Computed values

* Zr3CuAl5 in P-3m1: r²SCAN, from the optical spectrum plasma energy of the free electrons 2.44 eV
* CsAuTe in #51: DD-r²SCANH with spin-orbit coupling calculated band gap 2.3 eV
* AgO in P21/c: HSE06 calculated least direct gap 1.09 eV
* YMg2Se2I3 in C2/m: HSE06+D3 net magnetic moment 0.0 μB per atom
* NbW₂HSe₆ in #8: r²SCAN mean electron effective mass 0.66 electron masses
* RaHgSe₂ in #38: r²SCAN+rVV10 formation energy -1.3 eV per atom
* Rb₃Ba₂BiI₄ in #10: r²SCAN density 4.16 g/cm³, energy above competing phases 23 meV/atom, cohesive energy 3.01 eV/atom
* TaHfC₂ in #164: PBE volume 12 Å³ per atom
* CaZn₅ in #191: PBEsol with the coupling to phonons Sommerfeld coefficient γ 6.52 mJ/(mol K²)
* w-BN, -3.6% biaxial strain in the (10-10) plane, other dimensions held: PBE energy relative to the unstrained cell 56.18 meV/atom, mean in-plane stress, positive in tension -43.68 GPa
* CaF₂ in #129: PBE density 3.23 g/cm³, cohesive energy 5.23 eV/atom [experiment: CaF2 (Fm-3m): cohesive energy = 1548 kJ/mol, or 5.348 eV per atom; CaF2 (cubic, Fm-3m): density = 3.18 g/cm³ (293 K)]
* AlSb: HSE06 calculated smallest direct gap 2.362 eV [experiment: smallest direct gap = 2.22 eV]
* SbAsS₃ in #14: r²SCAN density 3.59 g/cm³, energy above competing phases 12 meV/atom, cohesive energy 3.08 eV/atom [experiment: density = 4.01 g/cm³ (getchellite, X-ray density from cell)]
* CdZn2Se2Te in P3m1: PBE formation energy -0.6 eV per atom
* Sb₂O₃ in #36: r²SCAN+rVV10 calculated least direct gap 3.18 eV [experiment: Sb2O3 (orthorhombic, Pccn): optical gap = 3.3 eV]
* CuMg₂Mn₃O₈ in #12: r²SCAN calculated least direct gap 0.50 eV
* MoW₂Se₃Te₃, 2D form: PBEsol (remark: doubtful) electron affinity 4.0 eV
* WMoSe₃Te in #31, 2D form, 2 layers: PET-OMat-S+D3(BJ) (machine-learned potential) cleavage energy 0.6 J/m²
* rutile VO₂: r²SCAN+U+rVV10 fit to orders, Monte Carlo Curie temperature by the fit to orders 72 K
* K3BaSbTe in P-6m2: r²SCAN volume 39 Å³ per atom
* LuMgBC₂ in #12: r²SCAN shear modulus 61 GPa, Young's modulus 156 GPa
* Hf2ZrTiN4 in P4mm: PBEsol lowest optical phonon at the zone centre (negative if imaginary) 114.9 cm⁻¹, resistivity from phonons at 300 K (in the basal plane) 19.93 μΩ cm, resistivity from phonons at 300 K (along c) 20.46 μΩ cm, electron-phonon coupling constant λ 0.939, electrons' mean free path at 300 K 4.004 nm
* MnPoBr6 in P-31c: r²SCAN+U+rVV10 (remark: the magnetic order is undecided) largest atomic moment 4.55 μB, magnetisation 0.00 T, lead of parallel spins over the best other order 0.0 meV per magnetic atom
* IrAl₃ in #194: PBE volume 16 Å³ per atom